Computed values

At the r2SCAN meta-GGA level, LiAlSi$_2$O$_6$·H$_2$O (P1, no. 1) shows an elastic stiffness constant C$_{45}$ of 3.1 GPa, an elastic stiffness constant C$_{46}$ of -0.7 GPa and an elastic stiffness constant C$_{56}$ of -2.1 GPa.

According to r2SCAN+rVV10, the WP$_2$(010)/Zr$_3$N$_4$(101) interface has a shortest interatomic distance across the interface of 2.07 angstrom and an interface dipole barrier of 0.93 eV.

According to r2SCAN meta-GGA, Ba$_{10}$N$_5$ClF$_4$ (R$\bar{3}$m, no. 166) has an electric field gradient V$_{zz}$ at Cl of 1.83 ×10²¹ V/m², a η$_Q$(Cl) of 0.00, a Cl quadrupolar coupling magnitude of 3.62 MHz and a Cl NQR frequency ν$_{NQR}$ (highest line) of 1.81 MHz.

According to PET-OMat-S (machine-learned potential), L12 Ni3Ge (Pm-3m) (+0.8% uniaxial strain along [111]) has a minimum optical phonon frequency ω$_{min}$ at the Γ point (imaginary modes negative) of 160.4 cm⁻¹.

Experiment gives unstrained Ba3RhC3N3 (P63/m) a = 9.233, c = 5.816 Å (293 K, synchrotron powder diffraction). According to r2SCAN meta-GGA, Ba3RhC3N3 (P63/m) (-0.8% uniaxial strain along [11-20]) has a c of 5.817 angstrom, a volumetric mass density of 4.569 g/cm³, an average nearest-neighbor distance ⟨d$_{NN}$⟩ of 1.754 angstrom, a shortest bond length from Ba to its first coordination sphere of 2.743 angstrom, a longest Ba bond length in the first coordination shell of 3.585 angstrom and a ⟨ε$_⊥$⟩ of 0.258 %.

According to r2SCAN and r2SCAN+rVV10, TeSe$_2$ (P2$_1$, no. 4) (remark: signs depend on the cell's orientation) has a Pockels coefficient r$_{22}$ of 29.7 pm/V, a Pockels coefficient r$_{32}$ of -6.67 pm/V, a Pockels coefficient r$_{12}$ of 6.41 pm/V, a Pockels coefficient r$_{52}$ of 6.38 pm/V, a Pockels coefficient r$_{61}$ of 4.98 pm/V and a Pockels coefficient r$_{41}$ of 4.21 pm/V.

At the r2SCAN+SOC level, n-type carriers in YbIn$_2$Se$_4$ (Cccm, no. 66) (remark: The undoped crystal's own electrons and holes change the coefficient by 10 μV/K or more up to 10²⁰ per cm³ at 300 K, up to 10²¹ at 600 K and up to 10²¹ at 900 K, and the second set's often at heavier doping and lower temperature too. Those values hang on the overlap, and on giving electrons and holes the same relaxation time. r2SCAN can close a real gap. HSE06 gives these bands a gap of 0.88 eV) shows a thermoelectric power (TEP) at 900 K with doping of 1e+18 per cubic centimetre of -75 uV/K, a thermoelectric power (TEP) at 900 K with doping of 1e+19 per cubic centimetre of -75 uV/K, a thermoelectric power (TEP) at 900 K with doping of 1e+20 per cubic centimetre of -74 uV/K and a thermoelectric power (TEP) at 900 K with doping of 1e+21 per cubic centimetre of -65 uV/K.

According to r2SCAN+rVV10, TlAg$_2$YBr$_6$ (R3, no. 146) has a computed smallest same-k valence-to-conduction gap with SOC of 2.79 eV.

According to r2SCAN+rVV10, C$_{28}$H$_{46}$Pb (P$\bar{1}$, no. 2) has a ⟨V$_{Bader}$⟩(Pb) of 31.0 Å³, a ⟨V$_{Bader}$⟩(C) of 9.3 Å³ and a ⟨V$_{Bader}$⟩(H) of 7.1 Å³.

At the r2SCAN meta-GGA level, Sc$_2$C (P$\bar{3}$1m, no. 162) shows an interstitial electron count per f.u. of 0.22.

According to r2SCAN meta-GGA, Cs4Dy3BiS8 (R-3m) has a formation enthalpy of -1.8 eV atom⁻¹.

At the r2SCAN+rVV10 level, Nb$_2$SeO$_6$ (P$\bar{1}$, no. 2) shows a volume per atom of 13 A^3/atom.

At the r2SCAN+rVV10 with HSE06 band edges level, a F-for-O substitution in MgMoTeO$_6$ (P2$_1$2$_1$2, no. 18) (site 4c at 0.22 0.67 0.11) shows a PL FWHM (300 K, hole capture, initial charge 0) of 0.64 eV.

According to HSE06 hybrid DFT, AcCl$_3$(10$\bar{1}$0) (P6$_3$/m, no. 176) (Cl-terminated, with Cl and Ac beneath, from the bulk band edges) has a surface ionization potential (IP) of 8.7 eV.

According to DFT-LDA, LaSc$_5$O$_9$ (Cm, no. 8) (-1.6% uniaxial strain along [010]) has a computed minimum vertical band gap of 3.194 eV.

At the r2SCAN meta-GGA level, TiNi austenite shows an atomisation energy per atom of 5.00 eV atom⁻¹.

At the r2SCAN meta-GGA level, Sr$_2$ScS$_3$ (P$\bar{3}$m1, no. 164) (remark: metallic, and in good metals electrons carry most of the heat) shows a K/G of 1.51, a P-wave velocity V$_P$ of 5.81 km s⁻¹, a transverse wave speed c$_T$ of 3.44 km s⁻¹, a Debye sound velocity v$_D$ of 3.81 km s⁻¹, a Debye characteristic temperature of 396 K and a minimum phonon thermal conductivity of 0.86 W/m·K.

According to r2SCAN meta-GGA, Eu$_2$GeRuO$_8$ (P1, no. 1) has a local magnetic moment on Ru of 0.78 μB.

At the r2SCAN+rVV10 level, La$_3$RuBr$_3$ (I4$_1$32, no. 214) shows an interband part of Im ε(ω) at a photon energy of 3 eV of 6.0 and an interband part of Im ε(ω) at a photon energy of 5 eV of 5.8.

At the HSE06 hybrid DFT level, Ga on Hf's site in HfZrO4 (Pc) (an ordered alloy) (remark: some electrons of Ga_Hf(-3) may be the host's own; the host may rearrange around Ga_Hf(-3)) shows a transition level ε(-/3-) measured from the VBM of 5.30 eV and a transition level ε(-/3-) measured down from the CBM of 0.28 eV.

At the r2SCAN+rVV10 level, FrRb$_2$Sb (Fm$\bar{3}$m, no. 225) shows an energy offset between the first and second valence bands of 0.00 eV.

According to r2SCAN+rVV10, P-6m2 WC(10-10) on P63/mmc Ho(10-10) has an interfacial work of separation of 3.88 J/m2, a shortest interatomic distance across the interface of 2.43 angstrom and a Φ(WC) − Φ(Ho) of 1.90 eV.

At the r2SCAN with HSE06 band edges level, a C-for-P substitution in CuAu-ordered InGaP$_2$ (P$\bar{4}$m2, no. 115) shows a transition level ε(0/-) measured from the VBM of 0.04 eV and a transition level ε(0/-) measured down from the CBM of 1.71 eV.

At the r2SCAN+rVV10 level, C$_5$H$_{10}$N$_2$S$_5$ (P$\bar{1}$, no. 2) shows an energy offset between the first and second valence bands of 0.00 eV.

At the HSE06 hybrid DFT level, LaNiZnGa2 (I-4m2) shows a minimum optical phonon frequency ω$_{min}$ at the Γ point (imaginary modes negative) of 28.06 cm⁻¹.

According to r2SCAN meta-GGA, YSc$_3$Fe$_8$ (R3m, no. 160) has a ⟨V$_{Bader}$⟩(Y) of 14.7 Å³, a ⟨V$_{Bader}$⟩(Sc) of 11.3 Å³ and a ⟨V$_{Bader}$⟩(Fe) of 16.6 Å³.

According to HSE06 hybrid DFT, Br on O's site in amorphous Si4O5N2 (remark: this method failed its lab check in oxides; a learned potential made the glass; HSE06 spreads holes too much in silica) has a standard deviation of the (0/-1) charge transition level above the VBM across sites of 0.65 eV and a standard deviation of the (+1/-1) charge transition level above the VBM across sites of 0.49 eV.

According to r2SCAN+rVV10, Cs$_2$AgGaCl$_6$ (Fm$\bar{3}$m, no. 225) has a formation enthalpy of -1.7 eV atom⁻¹.

At the HSE06+SOC level, n-type carriers in CaCu$_2$O$_4$ (Pmna, no. 53) shows a thermoelectric power (TEP) at 600 K with doping of 1e+18 per cubic centimetre of -780 uV/K, a thermoelectric power (TEP) at 600 K with doping of 1e+19 per cubic centimetre of -581 uV/K, a thermoelectric power (TEP) at 600 K with doping of 1e+20 per cubic centimetre of -384 uV/K and a thermoelectric power (TEP) at 600 K with doping of 1e+21 per cubic centimetre of -190 uV/K.

According to DFT (PBEsol), Ca$_6$S$_5$ (C2/m, no. 12) has a minimum optical phonon frequency ω$_{min}$ at the Γ point (imaginary modes negative) of 126.6 cm⁻¹.

According to r2SCAN+rVV10, C$_{12}$H$_{26}$Cl$_4$N$_2$O$_2$Pt (P$\bar{1}$, no. 2) has a m$_e$*[010] of 0.81 m0.

According to r2SCAN meta-GGA, Pb4GaSb3O13 (R3m) has an electron mass m* in the basal (ab) plane of 0.30 m0 and a conduction-band effective mass along c of 0.28 m0.